{"compound": "TaHf2C2N", "space_group": "#164", "method": "PBEsol", "lowest optical phonon frequency at Γ (imaginary shown as negative) [1/cm]": 107.1, "phonon contribution to the basal-plane electrical resistivity at 300 K [micro-ohm cm]": 14.96, "phonon contribution to the c-axis resistivity at 300 K [micro-ohm cm]": 23.23, "EPC constant λ": 0.514, "electron MFP at 300 K [nm]": 7.323}
{"compound": "PtBe", "space_group": "P4/mmm", "method": "r²SCAN", "ρ(300 K) for 8 nm × 8 nm wire from r2SCAN [micro-ohm cm]": 15.3}
{"compound": "kesterite ZnAg2GeS4", "space_group": "#82", "method": "r²SCAN", "calculated minimum direct energy gap [eV]": 1.45, "expt.": "ZnAg2GeS4 (tetragonal, I-42m): band gap 2.5 eV"}
{"compound": "NiCs2I4", "space_group": "#123", "method": "r²SCAN+rVV10", "magnetization M [μ_B/atom]": 0.00}
{"compound": "Ru2EuP2", "space_group": "#139", "method": "PBE", "mass density [g/cc]": 8.02, "E_coh [eV per atom]": 5.46, "N(EF) [per eV per atom]": 0.53}
{"compound": "Na2B4O6(C2O4)", "space_group": "P1", "method": "HSE06", "calculated minimum direct energy gap [eV]": 5.03}
{"compound": "ScTlS2", "space_group": "#194", "method": "HSE06", "calculated minimum direct energy gap [eV]": 2.86, "mass density [g/cc]": 5.53, "signed distance to the hull of all other phases (positive above) [meV per atom]": 26}
{"compound": "antifluorite Na2Se", "method": "PBE", "atomic volume [Å^3/atom]": 27.3, "expt.": "volume 26.31 Å³/atom (diffraction)"}